[DFT-r2SCAN] Zn3SSeTe (Cm), +2.25% shear strain between [001] and [010]: min. optical phonon freq. at Γ (imag. as negative) = 63.25 cm-1, mean clamped-ion dielectric constant = 6.640, directionally averaged long-wavelength refractive index = 2.577
[r2SCAN+rVV10] trigonal Cu1 Te2 Y1 (No. 156): computed band gap Eg = 0.76 eV [expt.: Cu1 Te2 Y1 (low-temperature trigonal, P-3m1): band gap 0.6 eV (ceramic)]
[DFT-r2SCAN] rhombohedral Au3 Cu3 Pd1 (No. 148): intraband plasma frequency = 6.83 eV, square root of the mean-square Fermi velocity = 9.32 ×10⁵ m/s, product of electrical resistivity ρ and carrier mean free path λ = 10.2 ×10⁻¹⁶ Ω m², minimum plasma frequency = 6.77 eV, maximum plasma frequency = 6.94 eV, resistivity × MFP along the best axis = 9.85 ×10⁻¹⁶ Ω m²
[DFT-r2SCAN] monoclinic Au1 Fe2 Ni6 (No. 12): ΔEf = -0.02 eV per atom
[revTPSS] chalcopyrite ZnSiP2 (No. 122): average volume per atom = 18.9 A^3/atom
[DFT-r2SCAN] AlN (R3m): dominant Raman mode frequency = 662 cm-1, percentage contribution of the strongest mode to the total integrated Raman intensity = 25, average electronic dielectric constant = 4.25 [expt.: AlN (P63mc): electronic permittivity 4.6]
[DD-RSH-CAM with spin-orbit coupling] Cd1 Te1: computed band gap Eg = 1.80 eV [expt.: band gap 1.5 eV (bulk)]
[HSE12s] Sc3SnO (Pm-3m): density of states N(E) averaged over approximately EF ± 0.4 eV = 0.828 states/eV per atom
[DFT-r2SCAN] rhombohedral Al1 Ni16 Y2 (No. 160): average volume per atom = 12.3 A^3/atom
[DFT (LDA)] cubic Br4 K1 Tl3 (No. 221): effective mass of electrons = 0.26 m₀
[TM] tetragonal Au1 Ru2 Ti3 (No. 123), neutral Au vacancy (V_Au), supercell size: 24 atoms: density of states N(E) averaged over approximately EF ± 0.4 eV = 0.737 states/eV per atom
[r2SCAN+rVV10] Cmc21 WP2(010) on I4/mcm CsN3(101): shortest interatomic distance across the interface = 2.23 Å, interface dipole potential step ΔV = 2.15 eV
[DFT-HSE06] diamond-cubic Ge (Fd-3m), P on Ge's site next to interstitial F: M_tot (q = 0) = 0 μB
[DFT-r2SCAN] trigonal ordered Sr0.5Ca0.5MgSn (No. 164): worst-axis ρ0λ = 74.6 ×10⁻¹⁶ Ω m²
[r2SCAN+U] monoclinic Cr3 Fe2 Mg1 O8 (No. 8): shear modulus of elasticity = 69.7 GPa, Young's modulus (Y) = 186 GPa, Poisson's ratio σ = 0.33, density = 4.71 g cm⁻³, inverse volume compressibility = 186 GPa, universal anisotropy = 0.62
[r2SCAN + SOC] monoclinic ordered CdSnAs1.5P0.5 (No. 5), free carriers (electrons) (remark: The undoped crystal's own electrons and holes change the coefficient by 10 μV/K or more up to 10¹⁸ per cm³ at 600 K and up to 10¹⁸ at 900 K, and the second set's often at heavier doping and lower temperature too. Those values hang on the gap, and on giving electrons and holes the same relaxation time. r2SCAN usually makes a gap too narrow. HSE06 gives these bands a gap of 0.50 eV): maximum PF/τ at 300 K = 0.53 ×10¹⁰ W/(m K² s), maximum PF/τ at 600 K = 1.6 ×10¹⁰ W/(m K² s), maximum PF/τ at 900 K = 3.7 ×10¹⁰ W/(m K² s)
[vdW-DF3-opt2] MgS2 (Pa-3): average volume per atom = 18.9 A^3/atom
[DFT-r2SCAN] Y2CrO6 (I-42m): shear modulus of elasticity = 26.0 GPa, Young's modulus (Y) = 73.1 GPa, Poisson's ratio σ = 0.41, density = 4.45 g cm⁻³, inverse volume compressibility = 133 GPa, universal anisotropy = 5.8
[r2SCAN+U] orthorhombic Au1 Cu1 Ni1 O4 (No. 74): ΔEf = -0.55 eV per atom
[DFT-PBEsol] tetragonal ordered Sr0.5Ca0.5CrO4 (No. 119) (remark: doubtful): harmonic mean of the directional hole effective masses = 4.931 m₀
[r2SCAN+rVV10] amorphous Ge29Ga14Se40Te17 (remark: a learned potential made the glass; its conductivities tend to be high): Cahill-Pohl minimum thermal conductivity at 300 K = 0.33 W/mK, high-temperature amorphous limit of thermal conductivity (Cahill–Pohl) = 0.33 W/mK, longitudinal sound speed cL = 2.65 km s⁻¹, shear wave speed = 1.48 km s⁻¹
[LC-ωPBE] tetragonal Cu2 Ga1 S4 V1 (No. 82): net magnetic moment μ = 0.25 μ_B/atom
[r2SCAN+U] orthorhombic Mg1 Ni1 O4 Sn1 (No. 74): separation of the two highest valence bands in the VBM spin channel = 0.30 eV
[a dielectric-dependent hybrid + SOC] β-Ga1.75In0.25O3/β-Ga2O3 (substrate: β-Al0.75In0.5Ga0.75O3(001)): CBO (second layer − the first layer) = 0.106 eV, computed band gap Eg of the first layer = 4.74 eV, computed band gap Eg of the second layer = 4.80 eV